First-principles data

bismuth (Bi) (Pnma) (P = 6 GPa) was studied in PBEsol, where its cell volume per atom equals 28.0 Å³/atom. When Bi (R-3m) at ambient pressure is measured, the volume is 35.38 Å³/atom (diffraction).
Within r2SCAN+rVV10, VCo3 (P63/mmc) is found to have a cell volume per atom of 10.7 Å³/atom. When VCo3 (P6/mmm) is measured, the volume is 11.21 Å³/atom (diffraction).